* Fe₃NiP₂ (space group #26): r2SCAN+DMFT at 600 K with a fixed double counting, paramagnetic PM-state E_gap (DMFT) 0.0 eV, maximum instantaneous local moment along a single axis (DMFT) 1.97 Bohr magnetons, largest PM-state long-lived site magnetic moment along one axis calculated with DMFT 1.08 Bohr magnetons
* YNiAuZn (space group #160), (0001) biaxial strain, ε = +2.25%: HSE06 lowest zone-center optical phonon frequency (negative if imaginary) 84.49 cm^-1
* Nb₇Au (space group #123), neutral B in an interstitial position, 32-atom simulation cell: r²SCAN maximum host-atom displacement 0.424 angstrom
* LaNi₂Al₂ (space group #129): r²SCAN ρ × λ (worst axis) 30.3 ×10⁻¹⁶ Ω m²
* NiRhO₂ (space group #47): r2SCAN+U Ni 3d projected DOS at the Fermi level (states/eV per Ni atom) 0.27, Rh 4d projected DOS at the Fermi level (states/eV per Rh atom) 1.10, O 2p projected DOS at the Fermi level (states/eV per O atom) 0.15
* ScTiIr₂ (space group #123): r²SCAN intraband plasma frequency 4.81 eV, RMS Fermi velocity 5.34 ×10⁵ m/s, ρ_0λ product 11.9 ×10⁻¹⁶ Ω m², lowest plasma frequency ω_p 3.50 eV, maximum plasma energy ħω_p 6.69 eV, product of resistivity and electron mean free path along the most favourable axis 5.93 ×10⁻¹⁶ Ω m²
* ZnS (space group #156), H in an interstitial position, at the defect's most favorable μ limit: r2SCAN with HSE06 band edges E_form at the VBM (q = +1) 0.41 eV, E_form at the VBM (q = 0) 2.99 eV, E_form at the VBM (q = -1) 4.71 eV
* La3GaO6 (space group Cmc21): r2SCAN+rVV10 electron density-of-states effective mass 0.67 m₀, hole density-of-states effective mass 8.26 m₀, smallest vertical gap to the next band up among states near the conduction band edge 0.57 eV, smallest principal value of the conduction-band effective mass tensor 0.61 m₀, m*_e along the heaviest axis 0.83 m₀, energy separation between the CBM and the opposite-spin conduction band edge 0.00 eV
* Am3SbO3 (space group C2/m): r²SCAN magnitude of the spin contribution to the antimony magnetic moment in the presence of SOC 0.23 Bohr magnetons, net spin magnetisation including spin-orbit coupling 17.81 μB per formula unit
* RbAuC₂ (space group #131): GW (G0W0@r2SCAN) computed band gap 3.60 eV
* 2H-SnS₂, strained +0.75% in shear between [0001] and [11-20]: PET-OMAD-S+D3(BJ) (machine-learned potential) (remark: doubtful: it relaxed to a cell whose proportions differ from the given one's by over 8%) lowest zone-center optical phonon frequency (negative if imaginary) 210.2 cm^-1
* Na2Mn(PO4)F (space group P21/c): r2SCAN+U average Bader volume per Na atom 8.2 Å^3, average Bader volume per Mn atom 10.4 Å^3, average Bader volume per P atom 2.8 Å^3, average Bader volume per O atom 16.4 Å^3, average Bader volume per F atom 12.6 Å^3
* CdY₂Ag (space group #123): r²SCAN lowest zone-center optical phonon frequency (negative if imaginary) 77.77 cm^-1
* SrLaF₅ (space group #15): GGA-PBEsol V/N 14.8 A^3/atom
* SrAg2PbGe (space group Imm2): AM05 (remark: doubtful: it includes the strain energy of another functional's geometry) enthalpy of formation -0.24 eV/atom
* Nb2Te4O13 (space group P-1): r²SCAN V/N 14.7 A^3/atom; vs lab value: volume = 14.45 Å³/atom (diffraction)
* Mg2V3O8 (space group C2/m): r2SCAN+U and HSE06 high-frequency relative permittivity 4.54, lattice contribution to the static dielectric constant 20.2, index of refraction 2.13, n_max − n_min 0.441, electronic zero-frequency reflectivity R(0) 0.131, electronic part of the polarisability (α_el) 17.8 Å³ per formula unit
* Sc₆TeO₁₂ (space group #148), C replacing O, frac. coords [0.03, 0.19, 0.88], Wyckoff symbol 18f: r2SCAN with HSE06 band edges number of unpaired electrons per defect of charge +4 0.00, number of unpaired electrons per defect of charge +3 1, number of unpaired electrons per defect of charge +2 0.00, number of unpaired electrons per defect of charge +1 1, number of unpaired electrons per defect of charge 0 0.00, number of unpaired electrons per defect of charge -1 1
* Ag₂InSe₃ (space group #9): r2SCAN+rVV10 ρ × λ (worst axis) 44.3 ×10⁻¹⁶ Ω m²
* Cu₂InGaSe₄ (space group #121), (103)-oriented surface, top layer a half layer of Cu, then Se, from the bulk band edges: r²SCAN surface electron affinity χ 4.82 eV
* Ba2SiTe4 (space group P21/m): HSE06 computed band gap 1.84 eV
* CdS₀.₃₇₁Te₀.₆₂₉ (space group #216), random mixed crystal: HSE06 computed band gap with SOC 1.33 eV, computed bandgap bowing coefficient b 1.15 eV, bowing parameter b (with SOC) 1.25 eV
* CaAg₄In₆ (space group #121): r²SCAN bare intraband plasma frequency ħω_p 4.65 eV, minimum unscreened ħω_p over polarizations 4.26 eV, ħω of the lowest plasmon 10.54 eV, plasmonic quality factor −ε_1/ε_2 at 633 nm 0.89, solar-weighted absorptance of an optically thick sample 26 %, visible light transmittance of a 10 nm film 20 %
* Sc₄Ru₂CuSn (space group #166): r²SCAN (remark: metallic, and in good metals electrons carry most of the heat) bulk modulus divided by modulus of rigidity 3.16, longitudinal sound velocity 5.10 km s⁻¹, S-wave velocity V_S 2.41 km s⁻¹, Debye sound velocity v_D 2.71 km s⁻¹, Debye temp. 309 K, glass limit of κ_lat 0.81 W/m-K